DFT results

GLLB-SC predicts that C in #227 (+1% (001) biaxial strain) has a conduction-band effective mass of 0.39 mₑ. When unstrained C (diamond, Fd-3m) is measured, the electron mass is 0.386 m_e (single crystal, conductivity, time-resolved cyclotron resonance). r2SCAN meta-GGA gives Ga3Al in #8 a calculated bandgap of 0.00 eV. r2SCAN meta-GGA gives TaNiSi in #62 a ρ of 11.19 g/cm^3, an E_compound − E_competing phases of -66 meV atom⁻¹, a cohesive energy per atom of 6.47 eV atom⁻¹ and a total DOS at the Fermi energy of 0.53 per eV per atom. r²SCAN+rVV10 gives Mn2NiAl in #123 (remark: the magnetic order is undecided) a largest local moment of 3.69 μ_B, a μ0M of 0.54 T, an abs(P(EF)) of 18 % and an energy gain of the FM state over the most stable alternative spin configuration of -93 meV per magnetic atom. PBEsol+DMFT at 600 K, paramagnetic predicts that Rb2NiMnCl6 in #123 (double counting: following, kelvin: 600) has an Eg (DMFT, paramagnetic) of 4.1 eV, a largest PM-state long-lived site magnetic moment along one axis calculated with DMFT of 4.8 μ_B and a largest instantaneous local magnetic moment along one axis from DMFT of 4.84 μ_B. r2SCAN meta-GGA predicts that Sr2Pd2Al (100) in #43 has a surface energy γ of 0.85 J/m2. GFN1-xTB (tight binding) predicts that zinc-blende CuCl in #216 has a conduction-band effective mass of 0.41 mₑ. Measurements on it find an electron mass of 0.5 m_e (quoted handbook value). DFT (PBE) predicts that Ti3Os2Cu3 in P4/mmm has a volume per atom of 14.1 Å3/atom. r2SCAN meta-GGA gives Gd3Sn in #221 a shear modulus μ of 32 GPa and a Young's modulus of 80 GPa. r²SCAN linear response, Monte Carlo gives NaPbFe2O6 in #225 (transition: Curie) a TC from linear-response Jij of 657 K. DFT (PBE) predicts that Rb3BrI2 in P-3m1 has a ρ of 3.315 g/cm^3, a mean nearest-neighbour (NN) spacing of 3.641 Å, a lattice parameter a of 5.178 Å, a unit-cell edge length c of 12.73 Å and a mean distance d_avg of the 6 nearest atoms from the Rb site of 3.667 Å. r2SCAN meta-GGA predicts that LiCaCuSi2 in I-4m2 has a ρ of 3.26 g/cm^3, an E_compound − E_competing phases of 75 meV atom⁻¹, a cohesive energy per atom of 3.76 eV atom⁻¹ and a total DOS at the Fermi energy of 0.31 per eV per atom. HSE06 hybrid DFT predicts that SrGe2O5 in #15 has a net spin moment of 0.00 μB/atom. HSE (33% exact exchange) defect energies in mass action gives ZnTe (dopant: Cu, doping density: 10^19.2/cm³, growth: 850 °C at anion share 1) a log10 of the hole concentration in cm⁻³ of 18.58. r²SCAN with independent particles and HSE06's gap, at long wavelengths gives BaIn2Se4 in #125 (gap: HSE06, wavelength: 589, thickness: 500) a n(0) (IPA) of 2.39 and a long-wavelength birefringence in the independent-particle approximation of 0.171. r2SCAN meta-GGA gives Nb3MoN4 in #187 a lowest zone-center optical phonon frequency (negative if imaginary) of 120.7 1/cm. r²SCAN+rVV10 gives NiCl3 in #148 (remark: the magnetic order is undecided) a largest local moment of 1.43 μ_B, a μ0M of 0.00 T and an energy gain of the FM state over the most stable alternative spin configuration of -0.6 meV per magnetic atom. SevenNet-0 (machine-learned potential) gives TiSiC2 in #160 (remark: doubtful: it relaxed to a cell whose proportions differ from the given one's by over 8%) a volume per atom of 11.6 Å3/atom. r2SCAN meta-GGA predicts that Fe2TaTe4 in #111 has a largest local moment of 3.07 μ_B, a μ0M of 0.00 T, an abs(P(EF)) of 0.0 % and an energy gain of the FM state over the most stable alternative spin configuration of -116 meV per magnetic atom. vdW-DF-cx gives NaSnN in P63mc a volume per atom of 17.7 Å3/atom. When it is measured, the volume is 17.44 Å³/atom (220 K, diffraction). DFT (PBE) gives KLi2MnS4 in #121 a net spin moment of 0.00 μB/atom. r²SCAN+rVV10 predicts that La2MgSb4 in #115 has a ρ of 6.13 g/cm^3, an E_compound − E_competing phases of 30 meV atom⁻¹, a cohesive energy per atom of 4.05 eV atom⁻¹ and a total DOS at the Fermi energy of 0.22 per eV per atom. r2SCAN meta-GGA gives SnNbF7 in P21/m a net spin moment of 0.00 μB/atom. r2SCAN meta-GGA gives CaPt(CN)2 in #63 an E_compound − E_competing phases of 230 meV atom⁻¹ and a cohesive energy per atom of 5.88 eV atom⁻¹. PBE+D3 gives an atomically thin sheet of MgZnCl4 in #12 (thickness 1 layer) a cleavage energy Ecl of 0.20 J/m2. r²SCAN, Reuss's bound at 300 K predicts that Th3Si2 in #127 has a r2SCAN Reuss-averaged bulk modulus at 300 K of 89 GPa. DFT (PBE) predicts that Pa2RhSb4 in P-4m2 has a volume per atom of 25.3 Å3/atom. r2SCAN meta-GGA predicts that Th2Ru3Ir3B4 in Imm2 has a net spin moment of 0.02 μB/atom. r2SCAN meta-GGA gives K3Au3Sb2 in #166 (temperature: 600, doping: 19) a calculated bandgap including spin-orbit coupling (negative if the bands overlap) of 0.84 eV. r2SCAN meta-GGA predicts that BeZnS2 in #115 ([100] axis strained by +1%, remaining dimensions unchanged) has a hole effective mass (harmonic mean over directions) of 0.463 mₑ, an energy relative to the unstrained structure of 0.785 meV atom⁻¹ and an axial stress under uniaxial loading (tensile positive) of 1.560 GPa. r²SCAN+rVV10 gives Zn2SnS4 in Imma a net spin moment of 0.00 μB/atom. PBE+D3(BJ) predicts that P2S3 in #62 has a conduction-band effective mass of 0.35 mₑ.